Calculated properties

Calculations on CaAl2O4 (P21/m) with r²SCAN yield a theoretical least direct gap of 5.88 eV.
With HSE06, we obtain for FeHgBr4 (P-42c, tetragonal) a theoretical least direct gap of 2.45 eV and a theoretical band gap with spin-orbit coupling of 2.27 eV.
Calculations on BaGa<sub>12</sub>O<sub>19</sub> (barium hexagallate) (P6<sub>3</sub>mc) with HSE06 yield a theoretical least direct gap of 4.11 eV and a theoretical band gap with spin-orbit coupling of 4.08 eV.
Calculations on Ba2MgTeO6 (Fm-3m) with GW (G₀W₀@r2SCAN) yield a theoretical least direct gap of 4.74 eV, a quasiparticle weight at valence top of 0.78, a quasiparticle weight at conduction bottom of 0.84, a theoretical band gap with spin-orbit coupling of 4.74 eV and a theoretical least direct gap with spin-orbit coupling of 4.74 eV.
With HSE06, we obtain for TiWO<sub>5</sub> (C2/m) a theoretical least direct gap of 3.54 eV.
Calculations on SrPbGeS<sub>4</sub> (P2<sub>1</sub>/m) with HSE06 yield a theoretical least direct gap of 2.66 eV, a theoretical band gap with spin-orbit coupling of 2.35 eV and a theoretical least direct gap with spin-orbit coupling of 2.40 eV.
With HSE06, we obtain for FrCuFeF<sub>6</sub> (P1) a theoretical least direct gap of 3.86 eV and a theoretical band gap with spin-orbit coupling of 3.85 eV.
Calculations on HgSO<sub>4</sub> (mercuric sulfate) (Pmn2<sub>1</sub>) with HSE06, corrected for spin-orbit coupling yield a theoretical least direct gap of 3.70 eV.
Calculations on Ba<sub>2</sub>GeSe<sub>5</sub> (P2<sub>1</sub>/c) with HSE06 yield a theoretical least direct gap of 2.08 eV and a theoretical band gap with spin-orbit coupling of 2.04 eV.
Calculations on Bi<sub>3</sub>SbO<sub>7</sub> (P-1) with HSE06 yield a theoretical least direct gap of 3.61 eV, a theoretical band gap with spin-orbit coupling of 3.27 eV and a theoretical least direct gap with spin-orbit coupling of 3.35 eV. In experiments on it, the band gap is 2.71 eV (powder, UV-vis diffuse reflectance).
Calculations on Sb<sub>2</sub>Te<sub>3</sub> (antimony telluride) (Pbcn) with HSE06 yield a theoretical least direct gap of 0.61 eV.
Calculations on BaHgCr2O8 (R-3) with HSE06 yield a theoretical least direct gap of 3.58 eV, a theoretical band gap with spin-orbit coupling of 3.47 eV and a theoretical least direct gap with spin-orbit coupling of 3.54 eV.
Calculations on LaIrO3 (Pnma) with HSE06 yield a theoretical least direct gap of 2.30 eV.
With HSE06, we obtain for PdSeBr2 (P-1) a theoretical least direct gap of 1.91 eV and a theoretical band gap with spin-orbit coupling of 1.79 eV.
With HSE06, we obtain for C<sub>5</sub>H<sub>12</sub>N<sub>2</sub>O (C2/c) a theoretical least direct gap of 6.18 eV and a theoretical band gap with spin-orbit coupling of 6.06 eV.
With GW (G₀W₀@r2SCAN), we obtain for podlesnoite (BaCa<sub>2</sub>(CO<sub>3</sub>)<sub>2</sub>F<sub>2</sub>) a theoretical least direct gap of 8.76 eV, a quasiparticle weight at valence top of 0.80, a quasiparticle weight at conduction bottom of 0.85, a theoretical band gap with spin-orbit coupling of 8.72 eV and a theoretical least direct gap with spin-orbit coupling of 8.76 eV.